DFT results

pyrite-type OsS2 [Pa-3] was studied in PET-OMAD-S (machine-learned potential), where its longitudinal speed of sound in a polycrystal equals 6.162 km/s, its transverse speed of sound in a polycrystal equals 3.619 km/s and its elastic Debye temperature equals 488.3 K.

Experiment gives CdSe (P63mc) a longitudinal speed of sound of 3.57 km/s (single crystal, low temperature, resonant Brillouin scattering), a transverse speed of sound of 1.622 km/s (polycrystal, 295 K, ultrasonic pulse-echo) and a Debye temperature of 181 K. Within PET-OMAD-S (machine-learned potential), zinc-blende CdSe [F-43m] is found to have a longitudinal speed of sound in a polycrystal of 3.534 km/s, a transverse speed of sound in a polycrystal of 1.605 km/s and an elastic Debye temperature of 177.1 K.

When Ca (Fm-3m) is measured, the longitudinal speed of sound is 4180 m/s, or 4.18 km/s (α (Cu type, fcc)), the transverse speed of sound is 2210 m/s (fcc (A1), 348 K) and the Debye temperature is 230 K (fcc, 298 K, calorimetric). Within PET-OMAD-S (machine-learned potential), α-calcium metal is found to have a longitudinal speed of sound in a polycrystal of 4.186 km/s, a transverse speed of sound in a polycrystal of 2.250 km/s and an elastic Debye temperature of 217.8 K.

Within DFT (PBEsol), ordered Hf₀.₅Zr₀.₅N [P4/mmm] is found to have a longitudinal speed of sound in a polycrystal of 6.875 km/s, a transverse speed of sound in a polycrystal of 3.968 km/s and an elastic Debye temperature of 580.0 K.

In the lab, NaCl (Fm-3m) shows a longitudinal speed of sound of 4.6 km/s (halite), a transverse speed of sound of 2630 m/s (halite) and a Debye temperature of 300 K (calorimetric). rock salt NaCl [Fm3̄m] was studied in DFT (PBEsol), where its longitudinal speed of sound in a polycrystal equals 4.588 km/s, its transverse speed of sound in a polycrystal equals 2.633 km/s and its elastic Debye temperature equals 310.6 K.

CsK2P [Fm-3m] was studied in PET-MAD-S 1.6+D3(BJ) (machine-learned potential), where its longitudinal speed of sound in a polycrystal equals 3.203 km/s, its transverse speed of sound in a polycrystal equals 1.659 km/s and its elastic Debye temperature equals 173.4 K.

Within DFT (PBEsol), ordered Al₀.₇₅In₀.₂₅P [P4̄3m] is found to have a longitudinal speed of sound in a polycrystal of 6.674 km/s, a transverse speed of sound in a polycrystal of 3.675 km/s and an elastic Debye temperature of 438.1 K.

C15 ScNi₂ was studied in PET-OMAD-S (machine-learned potential), where its longitudinal speed of sound in a polycrystal equals 5.917 km/s, its transverse speed of sound in a polycrystal equals 3.203 km/s and its elastic Debye temperature equals 450.6 K.

Within DFT (PBEsol), antifluorite sodium monosulfide [Fm3̄m] (+2% equibiaxial strain in (001)) is found to have a longitudinal speed of sound in a polycrystal of 5.209 km/s, a transverse speed of sound in a polycrystal of 3.100 km/s and an elastic Debye temperature of 356.8 K.

rock salt magnesium monosulfide [Fm3̄m] (+3% uniaxial deformation along [110]) was studied in DFT (PBEsol), where its longitudinal speed of sound in a polycrystal equals 7.337 km/s, its transverse speed of sound in a polycrystal equals 4.441 km/s and its elastic Debye temperature equals 561.0 K.

Within PET-OMAD-S (machine-learned potential), B20 ruthenium monosilicide is found to have a longitudinal speed of sound in a polycrystal of 6.241 km/s, a transverse speed of sound in a polycrystal of 3.301 km/s and an elastic Debye temperature of 468.7 K.

Experiment gives KCl (Fm-3m) a longitudinal speed of sound of 3.92 km/s (300 K, isotropic average from single-crystal constants), a transverse speed of sound of 2.18 km/s (sylvite, isotropic polycrystal average) and a Debye temperature of 230 K (sylvite). rock salt muriate of potash [Fm3̄m] was studied in DFT (PBEsol), where its longitudinal speed of sound in a polycrystal equals 3.990 km/s, its transverse speed of sound in a polycrystal equals 2.224 km/s and its elastic Debye temperature equals 237.0 K.

When Cr3Si (Pm-3n) is measured, the Debye temperature is 439 K (film, Bloch-Grüneisen fit with parallel resistor, resistivity fit). A15 trichromium silicide was studied in PET-OMAD-S (machine-learned potential), where its longitudinal speed of sound in a polycrystal equals 8.124 km/s, its transverse speed of sound in a polycrystal equals 4.776 km/s and its elastic Debye temperature equals 705.9 K.

Within PET-OMAD-S (machine-learned potential), VZn₃ [Pm3̄m] (P = 2 GPa) is found to have a longitudinal speed of sound in a polycrystal of 5.420 km/s, a transverse speed of sound in a polycrystal of 2.998 km/s and an elastic Debye temperature of 421.9 K.

InGa4As2P3 [P1] was studied in PET-OMat-S+D3(BJ) (machine-learned potential), where its longitudinal speed of sound in a polycrystal equals 5.119 km/s, its transverse speed of sound in a polycrystal equals 2.901 km/s and its elastic Debye temperature equals 341.5 K.

Measurements on F2Pb (Fm-3m) find a longitudinal speed of sound of 3.431 km/s (fluorite, single crystal, 300 K, Hill average of single-crystal constants, ultrasonic pulse), a transverse speed of sound of 1.717 km/s (fluorite, 300 K, Hill average of single-crystal elastic constants, ultrasonic pulse) and a Debye temperature of 221.2 K (fluorite, 300 K, from elastic constants, from room-temperature elastic constants, Hill average, ultrasonic pulse). Within PET-OMAD-S (machine-learned potential), beta-F₂Pb is found to have a longitudinal speed of sound in a polycrystal of 3.425 km/s, a transverse speed of sound in a polycrystal of 1.551 km/s and an elastic Debye temperature of 202.1 K.